First-principles data

When GdCo2B2C (space group I4/mmm) is calculated with DFT-r2SCAN, the bulk modulus is 185 GPa. When PdAuV2S4 (space group P-3m1) is calculated with DFT-r2SCAN, the bulk modulus is 88 GPa. When Sc4Pd3Zn (space group P4/mmm) is calculated with DFT-PBEsol, the bulk modulus is 112 GPa. When Ca2MgF6 (space group P42/mnm) is calculated with DFT-r2SCAN, the bulk modulus is 81 GPa. We ran DFT-r2SCAN on Co3MnB4 (space group P21/m, #11) and found that its bulk modulus is 285 GPa. When Pd7Pb (space group Fm-3m) is calculated with DFT-HSE06, the bulk modulus is 158 GPa. When Ag3ZnSn (space group P21/m) is calculated with DFT-r2SCAN, the bulk modulus is 82 GPa. When Ti3ZrCa4Ge4O20 (space group P-1, #2) is calculated with DFT-r2SCAN, the bulk modulus is 116 GPa. We ran DFT-r2SCAN on Sn2Ga2Ba (space group I4/mmm, #139) and found that its bulk modulus is 48 GPa. When V2Ru5As (space group Pbam) is calculated with DFT-r2SCAN, the bulk modulus is 274 GPa. When Be2Pt2Y (space group I4/mmm, #139) is calculated with DFT (LDA), the bulk modulus is 149 GPa. When Bi2SnSr2 (space group Immm, #71) is calculated with r2SCAN+rVV10, the bulk modulus is 40 GPa. When AlRh3Y2 (space group R-3m, #166) is calculated with DFT-r2SCAN, the bulk modulus is 138 GPa. When inverse spinel magnesium ferrite (space group Imma, #74) is calculated with DFT-PBEsol, the bulk modulus is 161 GPa. As measured, MgFe2O4 (spinel, Fd-3m) has a bulk modulus of 170.5 GPa (300 K, powder XRD equation of state). We ran r2SCAN+rVV10 on ThOTe (space group P4/nmm) and found that its bulk modulus is 86 GPa. When Zn2Au4MgSr (space group R-3m, #166) is calculated with DFT-r2SCAN, the bulk modulus is 71 GPa. We ran DFT-r2SCAN on BiAl2Ga4 (space group C2/m, #12) and found that its bulk modulus is 53 GPa. When PtCu2Y2SrBa2O10 (space group C2/m, #12) is calculated with r2SCAN+U, the bulk modulus is 116 GPa. We ran DFT-r2SCAN on Au2Y2Si3 (space group Cmcm, #63) and found that its bulk modulus is 115 GPa. We ran r2SCAN+U+rVV10 on Fe5Na4O10 (space group P-1, #2) and found that its bulk modulus is 112 GPa. When ZnIr5NiLi3 (space group Cm, #8) is calculated with DFT-PBEsol, the bulk modulus is 197 GPa. We ran PET-OMAD-S (machine-learned potential) on HgMgTeSe (space group Pm, #6) and found that its bulk modulus is 42 GPa. When V2NiGa (space group F-43m) is calculated with DFT-r2SCAN, the bulk modulus is 146 GPa. When Ru2FeMn (space group Ama2, #40) is calculated with DFT-r2SCAN, the bulk modulus is 192 GPa. When Al20Cr2Ca (space group Fd-3m, #227) is calculated with DFT-r2SCAN, the bulk modulus is 88 GPa. We ran DFT-r2SCAN on Fe3Sc2Si (space group P63/mmc, #194) and found that its bulk modulus is 126 GPa. When Cu4TeSe2S (space group I-4, #82) is calculated with DFT-r2SCAN, the bulk modulus is 77 GPa. We ran r2SCAN+rVV10 on SiSF8 (space group R3, #146) and found that its bulk modulus is 5 GPa. We ran DFT-r2SCAN on Y8As4PSe3 (space group R-3m) and found that its bulk modulus is 84 GPa. When Pt3Si (space group P4/mbm) is calculated with DFT-r2SCAN, the bulk modulus is 238 GPa. When CoCu2YBa2O7 (space group Pmmm, #47) is calculated with r2SCAN+U, the bulk modulus is 121 GPa. When Sn2GaAu2 (space group Cmc21, #36) is calculated with DFT-r2SCAN, the bulk modulus is 71 GPa.